First-principles data

compound, symmetry, case, measured, theory, remark, result
CoIr2Al2, I4/mmm, -, -, PBEsol+DMFT, -, Sommerfeld coefficient γ 30.375 mJ/(mol K²)
tetragonal AgAl₃Ni₂, "P4/mmm, tetragonal", -, -, PBEsol+DMFT, -, Sommerfeld coefficient γ 4.770 mJ/(mol K²)
orthorhombic Ca₂CuN₂Pd, "Pmmm, orthorhombic", -, -, PBEsol+DMFT, -, Sommerfeld coefficient γ 12.372 mJ/(mol K²)
hexagonal Ge₂MgNi₃, "P6₃/mmc, hexagonal", -, -, r2SCAN, -, ΔE_hull 38 meV/atom; cohesive energy Ec 4.20 eV per atom; D(EF) 0.44 per eV per atom; unrenormalised electronic heat capacity coefficient 6.24 mJ/(mol K²); mass density 7.32 g/cc
tetragonal Pb₂Pd, "I4/mcm, tetragonal", -, "Sommerfeld coefficient = 6.33 mJ/(mol K²) (by heat capacity, on a single crystal)", r2SCAN, -, ΔE_hull 0.0 meV/atom; cohesive energy Ec 3.46 eV per atom; D(EF) 0.50 per eV per atom; unrenormalised electronic heat capacity coefficient 3.54 mJ/(mol K²); mass density 12.2 g/cc; formation energy per atom including spin-orbit coupling -0.190 eV per atom
orthorhombic Ge₂O₈SiSn, "Immm, orthorhombic", -, -, PET-OMAD-S (machine-learned potential), -, minimum optical phonon frequency ω_min at the Γ point (imaginary modes negative) 130.8 1/cm; average linear CTE at room temperature 6.480 10⁻⁶/K; Grüneisen coefficient at a temperature of 300 K 1.389; isobaric heat capacity Cp at room temperature 208.4 J/(mol K); S at 298.15 K 172.0 J/(mol K)
cubic Be₃RuTi₄, "Im3̄m, cubic", -, -, PBEsol, -, average linear CTE at room temperature 7.998 10⁻⁶/K; Grüneisen coefficient at a temperature of 300 K 1.376; isobaric heat capacity Cp at room temperature 169.92 J/(mol K); S at 298.15 K 172.40 J/(mol K)
orthorhombic Ca₂NiRh, "Immm, orthorhombic", -, -, PBEsol+DMFT, -, Sommerfeld coefficient γ 5.152 mJ/(mol K²)
monoclinic S₆Ta₂W, "C2/m, monoclinic", -, -, r²SCAN+rVV10, -, ΔE_hull 84 meV/atom; cohesive energy Ec 5.86 eV per atom; D(EF) 0.29 per eV per atom; unrenormalised electronic heat capacity coefficient 6.21 mJ/(mol K²); mass density 6.98 g/cc; formation energy per atom including spin-orbit coupling -1.018 eV per atom
Ir₂Mg₆Rh, -, "(0001)-cut slab, thickness ≈ 8 Å, indices referred to the ordered cell, In substituted for the outermost Mg", -, PBEsol+DMFT, -, Sommerfeld coefficient γ 7.407 mJ/(mol K²)
tetragonal CuNi₂Zn₃, "P4/mmm, tetragonal", -, -, r2SCAN, -, ΔE_hull 3 meV/atom; cohesive energy Ec 3.14 eV per atom; D(EF) 0.34 per eV per atom; unrenormalised electronic heat capacity coefficient 4.86 mJ/(mol K²); mass density 8.79 g/cc
a-Zr₂₈Hf₃.₄Al₂.₄O₆₆.₃, -, -, -, r²SCAN+rVV10, a learned potential made the glass, vibrational entropy S_vib at room temperature 2.24 k_B per atom; zero-point energy per atom 69.5 meV/atom
SrRuO4, I41/amd, -, -, r2SCAN, -, phonon contribution to the entropy (T = 50 K) 16.8 J/(mol K); phonon contribution to the entropy (T = 100 K) 52.2 J/(mol K); phonon contribution to the entropy (T = 200 K) 113.4 J/(mol K); phonon contribution to the entropy (T = 298 K) 157.8 J/(mol K); phonon contribution to the entropy (T = 600 K) 249.0 J/(mol K); phonon contribution to the entropy (T = 1000 K) 321.6 J/(mol K)
rhombohedral Al₄Ni₃Pd, "R3, rhombohedral", -, -, PBEsol+DMFT, -, Sommerfeld coefficient γ 7.096 mJ/(mol K²)
trigonal Ru₄Ta₂W₃, "P3̄m1, trigonal", -, -, PBEsol+DMFT, -, Sommerfeld coefficient γ 27.333 mJ/(mol K²)
trigonal CNPt₂V₄, "P3̄m1, trigonal", -, -, r2SCAN, -, ΔE_hull 46 meV/atom; cohesive energy Ec 6.10 eV per atom; D(EF) 0.62 per eV per atom; unrenormalised electronic heat capacity coefficient 11.68 mJ/(mol K²); mass density 11.05 g/cc; formation energy per atom including spin-orbit coupling -0.790 eV per atom
hexagonal HfMg₁₅, "P6̄m2, hexagonal", -, -, r2SCAN, -, ΔE_hull 44 meV/atom; cohesive energy Ec 1.96 eV per atom; D(EF) 0.45 per eV per atom; unrenormalised electronic heat capacity coefficient 16.8 mJ/(mol K²); mass density 2.52 g/cc; formation energy per atom including spin-orbit coupling 0.043 eV per atom
rhombohedral CoNi₈Sc₃, "R3m, rhombohedral", -, -, r2SCAN, -, ΔE_hull 30 meV/atom; cohesive energy Ec 4.86 eV per atom; D(EF) 0.72 per eV per atom; unrenormalised electronic heat capacity coefficient 20.4 mJ/(mol K²); mass density 7.14 g/cc
hexagonal Cu₄LaNi, "P6̄m2, hexagonal", -, "Cu4LaNi (Haucke compound, P6/mmm): Sommerfeld coefficient = 10.08 mJ/(mol K²) (polycrystal, low-temperature calorimetry)", r2SCAN, -, ΔE_hull 0.0 meV/atom; cohesive energy Ec 4.20 eV per atom; D(EF) 0.47 per eV per atom; unrenormalised electronic heat capacity coefficient 6.72 mJ/(mol K²); mass density 8.29 g/cc
tetragonal Mo₆TaW, "P4/mmm, tetragonal", -, -, r2SCAN, -, ΔE_hull 6 meV/atom; cohesive energy Ec 6.28 eV per atom; D(EF) 0.41 per eV per atom; unrenormalised electronic heat capacity coefficient 7.60 mJ/(mol K²); mass density 12.27 g/cc; formation energy per atom including spin-orbit coupling -0.068 eV per atom
tetragonal Ge₂MnNa₂Se₆, "I4/mcm, tetragonal", -, -, r²SCAN+rVV10, -, phonon contribution to the entropy (T = 50 K) 74 J/(mol K); phonon contribution to the entropy (T = 100 K) 178 J/(mol K); phonon contribution to the entropy (T = 200 K) 331 J/(mol K); phonon contribution to the entropy (T = 298 K) 432 J/(mol K); phonon contribution to the entropy (T = 600 K) 619 J/(mol K); phonon contribution to the entropy (T = 1000 K) 758 J/(mol K)
SrAg2AlSi, Imm2, -, -, r2SCAN, -, ΔE_hull 42 meV/atom; cohesive energy Ec 3.46 eV per atom; D(EF) 0.39 per eV per atom; unrenormalised electronic heat capacity coefficient 4.55 mJ/(mol K²); mass density 5.62 g/cc
tetragonal MnO₄Sn, "I4̄m2, tetragonal", -, -, r²SCAN+U, -, phonon contribution to the entropy (T = 100 K) 22.8 J/(mol K); phonon contribution to the entropy (T = 200 K) 66.6 J/(mol K); phonon contribution to the entropy (T = 298 K) 106.2 J/(mol K); phonon contribution to the entropy (T = 600 K) 194.4 J/(mol K); phonon contribution to the entropy (T = 1000 K) 266.4 J/(mol K)
tetragonal Au₅Cs₈H, "I4̄, tetragonal", -, -, r2SCAN, -, ΔE_hull 35 meV/atom; cohesive energy Ec 2.05 eV per atom; D(EF) 0.95 per eV per atom; unrenormalised electronic heat capacity coefficient 31.4 mJ/(mol K²); mass density 5.55 g/cc; formation energy per atom including spin-orbit coupling -0.238 eV per atom
rhombohedral Cu₃IrMg₂, "R3̄m, rhombohedral", -, -, r2SCAN, -, ΔE_hull 0.0 meV/atom; cohesive energy Ec 3.92 eV per atom; D(EF) 0.42 per eV per atom; unrenormalised electronic heat capacity coefficient 5.94 mJ/(mol K²); mass density 8.26 g/cc; formation energy per atom including spin-orbit coupling -0.213 eV per atom
La8Co2Rh3, C2/m, -, -, r2SCAN, -, ΔE_hull 87 meV/atom; cohesive energy Ec 4.77 eV per atom; D(EF) 0.53 per eV per atom; unrenormalised electronic heat capacity coefficient 16.2 mJ/(mol K²); mass density 6.72 g/cc
cubic La₃Pd₃Sb₄, "I4̄3d, cubic", -, -, r²SCAN+rVV10, -, ΔE_hull 36 meV/atom; cohesive energy Ec 4.85 eV per atom; D(EF) 0.72 per eV per atom; unrenormalised electronic heat capacity coefficient 17.1 mJ/(mol K²); mass density 8.14 g/cc; formation energy per atom including spin-orbit coupling -1.129 eV per atom
rhombohedral Cs₂I₆O₁₈Ti, "R3̄, rhombohedral", -, -, r2SCAN, -, phonon contribution to the entropy (T = 50 K) 100 J/(mol K); phonon contribution to the entropy (T = 100 K) 256 J/(mol K); phonon contribution to the entropy (T = 200 K) 513 J/(mol K); phonon contribution to the entropy (T = 298 K) 710 J/(mol K); phonon contribution to the entropy (T = 600 K) 1118 J/(mol K); phonon contribution to the entropy (T = 1000 K) 1444 J/(mol K)
tetragonal AgNb₂Ru, "P4/mmm, tetragonal", -, -, PBEsol+DMFT, -, Sommerfeld coefficient γ 9.396 mJ/(mol K²)
monoclinic SeTeTi, "P2₁/m, monoclinic", in the unit cell of HfSeTe, -, PBEsol+DMFT, -, Sommerfeld coefficient γ 2.100 mJ/(mol K²)
monoclinic C₃Cr₂V₂, "C2/m, monoclinic", -, -, r2SCAN, -, phonon contribution to the entropy (T = 50 K) 2.1 J/(mol K); phonon contribution to the entropy (T = 100 K) 16.8 J/(mol K); phonon contribution to the entropy (T = 200 K) 61.6 J/(mol K); phonon contribution to the entropy (T = 298 K) 105.0 J/(mol K); phonon contribution to the entropy (T = 600 K) 204.4 J/(mol K); phonon contribution to the entropy (T = 1000 K) 288.4 J/(mol K)
Sc5Pd4Ag, P4/mmm, -, -, r2SCAN, -, ΔE_hull 1 meV/atom; cohesive energy Ec 4.72 eV per atom; D(EF) 0.67 per eV per atom; unrenormalised electronic heat capacity coefficient 15.9 mJ/(mol K²); mass density 6.90 g/cc